* monoclinic BaSiSe3 in C2/m, #12: DD-RSH-CAM computed smallest direct gap 3.860 eV
* cubic Cu2HfMg in Fm-3m, #225: r2SCAN unscreened Drude ħω_p 5.07 eV, energy of the lowest plasmon mode 13.70 eV, plasmonic quality factor −ε1/ε2 at 633 nm 0.44, absorptance averaged over the solar spectrum in the opaque limit 41 %, visible light transmittance of a 10 nm film 44 %, interband ε2 averaged over 800–2500 nm 33
* triclinic Ag3Br5 in P-1, #2: r2SCAN+rVV10 shifted to the HSE06 gap computed E_onset − Eg 0.18 eV, direct absorption edge (α = 10 μm⁻¹) 2.20 eV, theoretical maximum power conversion efficiency of a 0.5 μm thick solar cell from direct absorption 23.9 %
* monoclinic Tb2CaTe4 in P2/m, #10: HSE06 (remark: 4f levels left out) computed smallest valence-to-conduction band separation at the same k-point 1.14 eV, computed energy gap including spin-orbit interaction 0.84 eV, computed minimum direct band gap with spin-orbit coupling 0.84 eV
* triclinic Hf2ON2 in P1, #1: r2SCAN electron effective mass at 24° from the a axis 0.62 m_e, effective mass mn* for electrons 9° away from [11−1] 0.66 m_e, electron effective mass at 27° from the normal to the ac plane 0.69 m_e
* MgGeSb2 in I-42d: HSE06 computed bandgap energy 0.99 eV
* triclinic Cs4Th2P6S18 in P-1, #2: r2SCAN+rVV10 shear elastic modulus 10.9 GPa, modulus of elasticity in tension 27.6 GPa, Poisson's ratio ν 0.27, density ρ 3.60 g/cm³, bulk modulus 19.0 GPa, universal anisotropy index A^U 0.70
* cubic GaFe7 in Fm-3m, #225: HSE06 average DOS within approximately ±0.2 eV of the Fermi level 0.403 states/eV per atom, DOS spin polarization near EF -56.81 %, highest spin moment of any atom 3.120 Bohr magnetons
* tetragonal In2CuNiCo2Ti2 in P-4m2, #115: PBEsol modulus of elasticity in tension 154 GPa
* orthorhombic CuRh5Y6 in Cmmm, #65: r2SCAN formation energy per atom -0.77 eV atom⁻¹
* La2Ni5Cu5 in Pmmm: r2SCAN formation energy per atom -0.21 eV atom⁻¹
* orthorhombic In4Se3 in Pnnm, #58: HSE06+D3 computed bandgap energy 0.54 eV [experiment: band gap 0.65 eV]
* α-NiMoO4 in C2/m, at 600 K: r2SCAN+U phonon frequency at which cumulative κ_lat reaches 50% of the total 66 1/cm, phonon frequency at which cumulative κ_lat reaches 90% of the total 231 1/cm
* melt-quenched amorphous Ti0.1Te0.9O2: r2SCAN+rVV10 (remark: a learned potential made the glass) density ρ 5.30 g/cm³
* Heusler MgNi2In in Fm-3m: r2SCAN electron–phonon coupling constant λ 0.24, share of the total EPC constant due to the three lowest-frequency phonon branches 53 %, Tc 0.00 K, anisotropic superconducting transition temperature 0.00 K, phonon-enhanced Sommerfeld coefficient 6.5 mJ/(K² mol of formula units), sum of the spin-up and spin-down DOS at the Fermi energy 0.55 per eV per atom
* cubic PtN2 in Pa-3, #205: r2SCAN static relative permittivity 19.2
* rhombohedral SrCN2(11-20)/tetragonal CuInS2(101) heterojunction, lattice match 2: r2SCAN+rVV10 with HSE06 band edges ΔEv (SrCN2 relative to CuInS2) -1.01 eV, ΔEc (SrCN2 relative to CuInS2) 2.21 eV
* NiIr4 in I4/m: r2SCAN compression modulus 338 GPa
* cubic FeLaBa2O6 in Fm-3m, #225: MACE-MPA-0 (machine-learned potential) (remark: not the ground state) V/N 15.3 Å^3/atom
* triclinic MoSi6PSe8S8 in P1, #1: r2SCAN+rVV10 formation energy per atom -0.48 eV atom⁻¹
* A15 PtMo3 in Pm-3n, #223, Mo-site Ga, 1 in 24: r2SCAN average DOS within approximately ±0.4 eV of the Fermi level 0.926 states/eV per atom
* C13H13BrN2O5 in P21: r2SCAN+rVV10 shifted to the HSE06 gap real part of the refractive index at 589 nm with the electric field 44° off the a axis 1.68, index of refraction along b at a wavelength of 589 nm 1.78, principal refractive index at 589 nm (axis inclined 40° to c) 1.86
* triclinic MgCu6La4S10 in P-1, #2: r2SCAN average electron effective mass 1.40 m_e
* BeSnAsP in I212121, at 600 K: r2SCAN lattice component of thermal conductivity (κl) 11 W m⁻¹ K⁻¹, phonon thermal conductivity of the isotopically pure crystal 11 W m⁻¹ K⁻¹, κL at 100 nm grain size 4.7 W m⁻¹ K⁻¹, thermal diffusivity of the lattice 5.8 mm²/s, isochoric heat capacity Cv 1.88 MJ/(m³ K), heat-capacity-weighted phonon–phonon linewidth in per cent of frequency 1.0
* cubic AlIn7As8 in F-43m, #216, As-on-In antisite defect, site 4a at 0 0 0, in the growth that favours it most: r2SCAN+rVV10 with HSE06 band edges (remark: further charges may be stable) energy of defect formation with the Fermi level at the gap centre 1.00 eV
* tetragonal RuNiCaB2 in I-4m2, #119: r2SCAN principal EFG component Vzz at the Ca site -3.42 ×10²¹ V/m², EFG asymmetry parameter η at the Ca site 0.00, Ca NQCC (absolute value) 3.37 MHz, highest Ca NQR frequency 0.723 MHz, principal EFG component Vzz at the Ni site 2.25 ×10²¹ V/m², EFG asymmetry parameter η at the Ni site 0.00
* trigonal Pd9B2 in P-31m, #162: r2SCAN net spin moment 0.00 μB per atom
* cubic TiNi4GeO8 in F-43m, #216: r2SCAN+U Ni phonon band center 232 1/cm, Ti phonon band center 367 1/cm, Ge phonon band center 290 1/cm, O phonon band center 461 1/cm
* orthorhombic AlSc in Pbam, #55: r2SCAN unscreened Drude ħω_p 3.22 eV, lowest principal unscreened plasma frequency 2.92 eV, energy of the lowest plasmon mode 14.29 eV, plasmonic quality factor −ε1/ε2 at 633 nm 0.01, absorptance averaged over the solar spectrum in the opaque limit 43 %, visible light transmittance of a 10 nm film 22 %
* hexagonal SnKAs in P6_3mc, #186: r2SCAN largest squared coupling factor of the longitudinal thickness mode 1.1 %, maximum longitudinal piezoelectric strain coefficient 4.9 pC/N, maximum longitudinal piezoelectric constant e33 0.23 C/m2, largest thin-film transverse piezoelectric coefficient e31,f 0.16 C/m2, g33,max 48.6 mV m/N, max. harvester FoM e31,f²/ε 0.3 GPa
* monoclinic SnMgTl2Cl6 in P2_1/c, #14: r2SCAN+rVV10 shortest Mg–Cl bond length 2.50 Å, shortest Sn–Cl bond length 2.81 Å, shortest Tl–Cl bond length 3.17 Å
* wurtzite BeSe in P6_3mc, #186: r2SCAN computed bandgap energy 3.71 eV [experiment: BeSe (F-43m): band gap 4.0 eV]